| compound | space group | theory | result | measured |
|---|---|---|---|---|
| B2PN | P3m1 | r²SCAN | density 3.14 g/cm³; energy above competing phases 646 meV/atom; cohesive energy 5.42 eV/atom | - |
| TiB | Pnma | PBEsol | volume 10.4 Å³ per atom | volume = 10.67 Å³/atom (diffraction) |
| strontium magnesium tungstate | I4/m | r2SCAN with independent particles and HSE06's gap | electronic permittivity by independent particles 4.17; Abbe number 26.5; spread of the onset of absorption between polarisations 0.01 eV; limiting solar efficiency of a film 500 nm thick 0.0 %; absorption coefficient at 589 nm 0.00 per μm | - |
| cubic tin dioxide | Pa3̄ | HSE06 | theoretical band gap 2.57 eV | SnO2 (rutile, P42/mnm): band gap = 3.8 eV (powder, UV-vis-NIR diffuse reflectance) |